Calculated properties

crystal & space group & case & functional & remark & result & observed \\
\hline
rhodium oxide Rh₂O₃ & Pbcn, orthorhombic & small electron polaron & r²SCAN & no self-trapped carrier was found & EST 0.00 eV & - \\
L12 HoGa₃ & - & - & r²SCAN & - & interband contribution to ε2 at 3 eV 14; interband contribution to ε2 at 5 eV 5.9 & - \\
cubic double perovskite Ba₂GdNbO₆ & - & - & r²SCAN & - & conduction-band density-of-states effective mass 3.0 m_0; NC (300 K) 1.3e+20 cm^-3; CB1–CB2 separation within the CBM spin channel 0.00 eV; separation between the spin-up and spin-down conduction band minima 0.17 eV; hole effective mass mh* 1.1 m_0; valence band DOS mass 3.3 m_0 & - \\
lutetium copper sulfide LuCuS₂ & P3m1, trigonal & T = 300 K & r²SCAN & - & κL ∥ a (within one 100 nm grain) 3.4 W/(m K); κL ∥ b (within one 100 nm grain) 3.4 W/(m K); phonon thermal conductivity in the c direction inside one 100 nm grain 1.9 W/(m K) & - \\
Co₂RuGa₃ intermetallic & P4/mmm, tetragonal & neutral Ru-site vacancy (VRu), in the ruthenium-rich limit & r²SCAN & - & unrelaxed formation energy E_f 0.88 eV; change in total magnetic moment 0.0 Bohr magnetons & - \\
FeSi3 & P2/m & - & r²SCAN & - & ρ 4.38 g/cm^3; E_compound − E_competing phases 85 meV/atom; E_coh 4.79 eV atom⁻¹; DOS at EF 0.11 per eV per atom & - \\
Cr₄RuIr intermetallic & F4̄3m, cubic & - & r²SCAN & - & formation energy 0.1 eV atom⁻¹ & - \\
3R-CuGaO₂ & - & - & r²SCAN & - & theoretical bandgap energy 1.3 eV & band gap 2.55 eV (powder, optical absorption) \\